DFT results

According to r²SCAN, CsCl-type InRh has a unit-cell parameter a of 3.209 angstrom, a density ρ of 10.94 g/cm3, a mean nearest-neighbor separation of 2.779 angstrom, a min. Rh–1NN distance of 2.779 angstrom and a longest Rh bond length in the first coordination shell of 2.779 angstrom. As measured, it has a = 3.196 Å (diffraction).
At the r²SCAN level, Cd3S2Se (P63mc) (at 2 GPa) shows a unit-cell parameter a of 4.178 angstrom, a c lattice constant of 20.43 angstrom, a density ρ of 5.164 g/cm3, a mean nearest-neighbor separation of 2.540 angstrom and an average distance from the Cd site to its 4 nearest neighbors of 2.558 angstrom.
At the r²SCAN level, AsP2Sb3Sc6 (C2/m) (biaxially strained by -0.5% in the (010) plane) shows a unit-cell parameter a of 6.792 angstrom, a cell length b of 11.86 angstrom, a c lattice constant of 6.949 angstrom, a density ρ of 4.844 g/cm3, a mean nearest-neighbor separation of 2.742 angstrom and a min. P–1NN distance of 2.686 angstrom.
According to r²SCAN, B4Ta3Ti (Pmm2) (uniaxially strained by +1.2% along [001]) has a unit-cell parameter a of 3.120 angstrom, a cell length b of 3.263 angstrom, a c lattice constant of 8.767 angstrom, a density ρ of 11.80 g/cm3, a mean nearest-neighbor separation of 2.123 angstrom and a min. Ta–1NN distance of 2.386 angstrom.
At the r²SCAN level, Cu6GeIn (P4/mmm) shows a unit-cell parameter a of 3.746 angstrom, a c lattice constant of 7.459 angstrom, a density ρ of 9.024 g/cm3 and a mean nearest-neighbor separation of 2.591 angstrom.
At the r²SCAN level, CoNiSi2Zr (I-4m2) shows a unit-cell parameter a of 3.760 angstrom, a c lattice constant of 9.590 angstrom, a density ρ of 6.491 g/cm3, a mean nearest-neighbor separation of 2.377 angstrom, a min. Ni–1NN distance of 2.244 angstrom and a longest Ni bond length in the first coordination shell of 2.244 angstrom.
At the r²SCAN level, S6Se2Sn3Ti (R-3m) shows a unit-cell parameter a of 7.534 angstrom and a c lattice constant of 17.45 angstrom.
At the HSE level, Cd4Hg3Te7 (C2) shows a unit-cell parameter a of 6.566 angstrom, a cell length b of 45.90 angstrom and a c lattice constant of 4.643 angstrom.
According to GGA-PBEsol, GeSSnTe (Pm) has a unit-cell parameter a of 4.556 angstrom, a cell length b of 4.065 angstrom, a c lattice constant of 5.847 angstrom, a density ρ of 5.388 g/cm3, a mean nearest-neighbor separation of 2.674 angstrom and an interaxial angle β in the conventional cell of 92.77 °.
At the r²SCAN level, MgO2 (Pa-3) shows a unit-cell parameter a of 4.834 angstrom, a density ρ of 3.310 g/cm3, a mean nearest-neighbor separation of 1.685 angstrom and a mean nearest-neighbour distance of O of 1.488 angstrom. In the lab, it shows a density of 3.3 g/cm³. In the lab, MgO2 (Pa-3) shows a = 4.839 Å (nanostructure, powder XRD matched to a JCPDF card).
According to r²SCAN, D019 Ni3Sn (uniaxially strained by +2% along [11-20]) has a unit-cell parameter a of 5.249 angstrom, a c lattice constant of 4.190 angstrom, a density ρ of 9.664 g/cm3, a mean nearest-neighbor separation of 2.539 angstrom, a min. Ni–1NN distance of 2.511 angstrom and a longest Ni bond length in the first coordination shell of 2.807 angstrom. In experiments on unstrained Ni3Sn (D0_19, P63/mmc), a = 5.305, c = 4.254 Å (phase stable below 900 C).
At the r²SCAN level, CaNiSn (P4/nmm) shows a unit-cell parameter a of 4.444 angstrom, a c lattice constant of 6.801 angstrom, a density ρ of 5.376 g/cm3 and a mean nearest-neighbor separation of 2.740 angstrom.
According to B3LYP, lanthanum oxytelluride (I4/mmm) has a unit-cell parameter a of 4.170 angstrom and a c lattice constant of 13.397 angstrom. Experimentally, it has a = 4.119, c = 13.085 Å (powder X-ray diffraction).
According to HSE06+D3, S10SnTi4 (C2/m) (biaxially strained by +1.2% in the (001) plane) has a unit-cell parameter a of 13.32 angstrom, a cell length b of 3.488 angstrom, a c lattice constant of 13.37 angstrom, a density ρ of 3.373 g/cm3, a mean nearest-neighbor separation of 2.403 angstrom and a min. Ti–1NN distance of 2.350 angstrom.
At the r²SCAN level, TaNb5N3 (Cm) shows a unit-cell parameter a of 5.303 angstrom, a cell length b of 9.168 angstrom, a c lattice constant of 4.975 angstrom, a density ρ of 9.441 g/cm3, a mean nearest-neighbor separation of 2.153 angstrom and an interaxial angle β in the conventional cell of 90.14 °.
At the r2SCANh level, α-silver gallium oxide (R-3m) shows a unit-cell parameter a of 2.977 angstrom and a c lattice constant of 18.568 angstrom. Experimentally, AgGaO2 (R-3m) has a = 2.989, c = 18.534 Å (3-layer polytype, powder).